First-principles data

PBE0 predicts that the magnesium manganese scandium oxide Mg8MnSc15O32 (C2/m, no. 12) has a theoretical band gap of 3.87 eV. DFT-HSE06 gives Co1 Li1 O4 P1 (C2/c, no. 15) a theoretical band gap of 4.61 eV. In experiments on Co1 Li1 O4 P1 (Pnma), the optical gap is 4.6 eV (powder, main absorption edge in diffuse reflectance).